According to HSE06+D3, IrOF4 (space group C2/c) has a volume of 14 Å³/atom.

In the lab, unstrained BP (F-43m) shows a volume of 11.77 Å³/atom (diffraction). At the PET-OMAD-S (machine-learned potential) level, wurtzite BP (space group P63mc) (+1% biaxial strain in the (0001) plane) shows a volume of 12 Å³/atom.

According to r²SCAN+rVV10, Pb5O4S (space group Pmmn) has a volume of 21 Å³/atom.

At the r²SCAN+rVV10 level, WO2Br2 (space group Fmm2) shows a volume of 22 Å³/atom.

According to r2SCAN, Li2BeB (space group P21/m) has a volume of 13 Å³/atom.

According to PBEsol, Na2Cd3Se4 (space group P-43m) has a volume of 28 Å³/atom.

According to r²SCAN+rVV10, BaSn3S4 (space group R3m) has a volume of 27 Å³/atom.

According to r2SCAN, HfGe2N4 (space group Fd-3m) has a volume of 11 Å³/atom.

According to PW91, Ag3Zn (space group Pm-3m) has a volume of 17 Å³/atom.

According to r2SCAN, W7Ta (space group Pm-3) has a volume of 16 Å³/atom.

Experimentally, ScCo3B2 (P6/mmm) has a volume of 10.23 Å³/atom (diffraction). At the r2SCAN level, ScCo3B2 (space group P6/mmm) shows a volume of 10 Å³/atom.

At the WC level, TiSiO4 (space group I-4m2) (+2.4% uniaxial strain along [110]) shows a volume of 10 Å³/atom.

In the lab, BaLu2S4 (Pnma) shows a volume of 24.44 Å³/atom (293 K, diffraction). At the r²SCANh level, BaLu2S4 (space group Pnma) shows a volume of 25 Å³/atom.

When PtGeSe (Pca21) is measured, the volume is 18.24 Å³/atom (diffraction). At the r²SCANh level, PtGeSe (space group Pca21) shows a volume of 18 Å³/atom.

Experimentally, YRu2Ge2 (I4/mmm) has a volume of 17.56 Å³/atom (diffraction). According to r2SCAN, YRu2Ge2 (space group I4/mmm) has a volume of 18 Å³/atom.

Experimentally, Li2S (Fm-3m) has a volume of 15.62 Å³/atom (diffraction). At the LDA level, antifluorite Li2S (space group Fm-3m) shows a volume of 15 Å³/atom.

At the r2SCAN level, ZnB2Se4 (space group I-4) shows a volume of 19 Å³/atom.

At the optB86b-vdW level, Tl3GaS3 (space group P-1) shows a volume of 27 Å³/atom.

At the r2SCAN level, BaPd3As4 (space group P6/mmm) shows a volume of 25 Å³/atom.

At the PBEsol level, Ti2SiGe (space group C2/m) (-2.4% biaxial strain in the (010) plane) shows a volume of 15 Å³/atom.

According to rev-vdW-DF2, ScSeI (space group Pmmn) has a volume of 30 Å³/atom.

Experiment gives MgTiO3 (R-3) a volume of 10.25 Å³/atom (diffraction). According to PBE, ilmenite MgTiO3 has a volume of 11 Å³/atom.

When unstrained InN (P63mc) is measured, the volume is 15.39 Å³/atom (diffraction). According to PBE+D4, wurtzite InN (space group P63mc) (+0.5% [0001] uniaxial strain) has a volume of 16 Å³/atom.

At the HSE06 level, InAlTeO6 (space group P312) shows a volume of 11 Å³/atom.

Experimentally, Cd4Te6O13Cl6 (P-1) has a volume of 17.57 Å³/atom (293 K, diffraction). According to r²SCAN+D4, Cd4Te6O13Cl6 (space group P-1) has a volume of 18 Å³/atom.

Experiment gives KI (Fm-3m) a volume of 44.09 Å³/atom (diffraction). According to PBE, rock-salt KI has a volume of 46 Å³/atom.

In experiments on CdS (F-43m), the volume is 24.81 Å³/atom (diffraction). At the PET-OMat-S (machine-learned potential) level, zinc-blende CdS (space group F-43m) shows a volume of 26 Å³/atom.

According to r²SCAN+D4, YSI (space group Pmmn) has a volume of 35 Å³/atom.

According to PBE+rVV10L, WGeTi (space group I4mm) has a volume of 16 Å³/atom.

According to PBE, Sb2GaP3 (space group P-6m2) has a volume of 26 Å³/atom.

At the PBE+D3 level, CdMg2N2 (space group P-3m1) shows a volume of 13 Å³/atom.

In the lab, PtGa2 (Fm-3m) shows a volume of 17.21 Å³/atom (diffraction). At the PBE level, fluorite-type PtGa2 shows a volume of 18 Å³/atom.